We ran DFT (r2SCAN) on Y₃ScO₆ (Ia-3, no. 206) and found that its r2SCAN-BTE κl ∥ a at 300 K is 8.89 W m-1 K-1, its b-axis lattice thermal conductivity at 300 K from the Boltzmann transport equation with r2SCAN is 8.89 W m-1 K-1, its κL,c(300 K) from DFT (r2SCAN) + phonon BTE is 8.89 W m-1 K-1, its r2SCAN BTE mean free path Λ50 at 50% thermal conductivity accumulation at 300 K is 70.6 nm, its mean κ_lat at 300 K with no phonon–isotope scattering (r2SCAN phonon BTE) is 8.90 W m-1 K-1 and its relative weight of four-phonon processes in the scattering of heat-conducting phonons at 300 K (r2SCAN Boltzmann transport) is 1.9 %.
We ran DFT-PBEsol on Hf₂TaWCr₈ (P-4m2, no. 115) and found that its calculated band-gap energy is 0.00 eV.
We ran r2SCAN+U and HSE06 on Sr6MnIn(BO3)6 (P-1) and found that its static dielectric constant ε0 is 10.0.
When BaLa₂MgS₅ (I4/mcm, no. 140) is calculated with PET-OMat-S (machine-learned potential), the ΔHf is -2.01 eV/atom.
When SrCu₃Sn₄O₁₂ (Im-3, no. 204) (600 K) is calculated with DFT (r2SCAN), the third- to second-order force ratio F3/F2 in percent at classical thermal displacements is 22 and the coherence contribution to lattice thermal conductivity in percent is 11.
We ran GW (G₀W₀@r2SCAN) on monoclinic RuP₄ and found that its calculated band-gap energy is 1.28 eV. Experimentally, RuP4 (P21/c) has a band gap of 0.38 eV (r, CdP4 type, powder, 300 to 500 K, thermal gap, twice the resistivity activation energy, resistivity vs temperature).
We ran DFT (r2SCAN) on B2 EuS and found that its Re(ε) at 633 nm is 5.3 and its optical dielectric constant (imaginary part, 633 nm) is 0.73.
When Cs2RuCl5F (I4mm) is calculated with r2SCAN+rVV10, the mn* parallel to the (001) plane is 28 m0.
We ran DFT (r2SCAN) on melilite-type Gd₂Be₂GeO₇ and found that its cell volume per atom is 11.2 Å3/atom. Experiment gives it a volume of 11.29 Å³/atom (diffraction).
We ran r2SCAN with spin–orbit coupling on electrons in Ag2GaBSe4 (I-4) and found that its maximum S²σ/τ at 300 K is 1.4 ×10¹⁰ W/(m K² s), its maximum S²σ/τ at 600 K is 3.9 ×10¹⁰ W/(m K² s) and its maximum S²σ/τ at 900 K is 7.1 ×10¹⁰ W/(m K² s).
When W₃Rh₅ (Amm2, no. 38) (under 1.5 GPa pressure) is calculated with v2-sregTM, the calculated band-gap energy is 0.00 eV.
When Lu₄Zr₃O₁₂ (P-1, no. 2) is calculated with DFT (r2SCAN), the energy offset between the first and second valence bands is 0.00 eV.
We ran r2SCAN+rVV10 on Ag₂HgGeTeS₃ (Cm, no. 8) and found that its average self-force constant of Ag is 51 N/m, its average self-force constant of Hg is 61 N/m, its average self-force constant of Ge is 214 N/m, its average self-force constant of Te is 116 N/m and its average self-force constant of S is 128 N/m.
When MnRuAl2 (P4/mmm) is calculated with DFT (r2SCAN), the ħω_p (intraband, unscreened) is 3.20 eV, the energy of the lowest-lying plasmon is 20.12 eV, the solar absorptance of an opaque sample is 48 %, the luminous transmittance of a 10 nm thick film is 21 % and the average imaginary part of the interband relative permittivity (800–2500 nm) is 21.
We ran r2SCAN with spin–orbit coupling on hole carriers in Sn₂OF₅ (C2/m, no. 12) and found that its Seebeck coefficient (1e+18 cm⁻³ doping, 600 K) is 765 μV K⁻¹, its Seebeck coefficient (1e+19 cm⁻³ doping, 600 K) is 567 μV K⁻¹, its Seebeck coefficient (1e+20 cm⁻³ doping, 600 K) is 368 μV K⁻¹ and its Seebeck coefficient (1e+21 cm⁻³ doping, 600 K) is 167 μV K⁻¹.
We ran r2SCAN+rVV10 on C₁₀H₂₆Cl₂MgN₆O₈ (P-1, no. 2) and found that its O 2p PDOS per atom integrated over occupied states is 5.0, its normalized first moment of the occupied O 2p projected density of states about the VBM is -4.02 eV, its Cl 3p PDOS per atom integrated over occupied states is 5.7 and its normalized first moment of the occupied Cl 3p projected density of states about the VBM is -1.25 eV.